Computed values

hexagonal ordered Mg₀.₅Cd₀.₅Se in P6₃mc, No. 186 by RPBE => calculated minimum direct band gap 1.546 eV
MgNi2Sn in Fm-3m by PET-OMAD-S (machine-learned potential) (remark: without LO-TO splitting) => highest optical phonon frequency at Γ 288 cm⁻¹
cubic HfAuAl intermetallic in F4̄3m, No. 216 by hybrid DFT (HSE06) => calculated direct gap Eg^dir 1.14 eV
rhombohedral Eu₇O₇Br₄ in R3m, No. 160 by DFT-PBE => calculated density 6.31 g cm⁻³, energy above the convex hull of competing phases 34 meV per atom, crystal binding energy relative to isolated atoms 4.98 eV atom⁻¹, total DOS at the Fermi energy 2.34 per eV per atom
tetragonal calcium rhodium germanide (CaRh₂Ge₂) in I4/mmm, No. 139 by DFT (r2SCAN) => atomic volume 17.9 Å³ per atom
cubic Cs₂GeH₆ in Fm3̄m, No. 225 by DFT-PBEsol => bulk modulus B0 18 GPa
hexagonal hafnium molybdenum phosphide (HfMoP) in P6̄2m, No. 189, without spin polarization by DFT (r2SCAN) => calculated density 10.83 g cm⁻³, crystal binding energy relative to isolated atoms 6.16 eV atom⁻¹, total DOS at the Fermi energy 0.335 per eV per atom
antifluorite diberyllium boride by DFT (r2SCAN) => atomic volume 8.0 Å³ per atom; vs expt.: volume 8.49 Å³/atom (diffraction)
trigonal SnPb₃S₃I₂ in P3m1, No. 156 by r2SCAN+rVV10 => mh* along the heaviest direction 0.52 m0, splitting between the top two valence bands at the VBM 0.88 eV, minimum energy separation to the next conduction band for states near the CBM 0.98 eV, smallest separation ΔE_min to the next band for near-edge hole states 0.66 eV, hole effective mass averaged in the layer plane 0.21 m0
La2TiMoN4 in P-6m2, C substituting for N (next to 3 La, 1 N and 3 Ti), 1 in 16 by DFT-PBEsol => DOS near EF (about ±0.4 eV) 0.232 states/eV per atom
orthorhombic lithium calcium arsenide (LiCaAs) in Pnma, No. 62 by DFT (r2SCAN) => atomic volume 20.5 Å³ per atom
cubic ruthenium diselenide by r2SCAN+rVV10 => enthalpy of formation -0.55 eV atom⁻¹; vs expt.: formation enthalpy -175.3 kJ/mol (298 K)
orthorhombic Ba(OH)I (barium hydroxide iodide) in Pnma, No. 62 by r2SCAN+rVV10 => calculated density 4.75 g cm⁻³, energy above the convex hull of competing phases -66 meV per atom, crystal binding energy relative to isolated atoms 4.31 eV atom⁻¹
monoclinic LaPbO₂Cl in P2₁/m, No. 11 by DFT (r2SCAN) => atomic volume 22.9 Å³ per atom
TlTbTe4 in P4/nbm by hybrid DFT (HSE06) (remark: 4f levels left out) => calculated band gap 0.52 eV
tetragonal iridium gallium germanide (Ir₂GaGe₃) in P4̄m2, No. 115 by anisotropic Eliashberg theory in PBEsol => Tc obtained by solving the anisotropic Eliashberg equations 9.6 K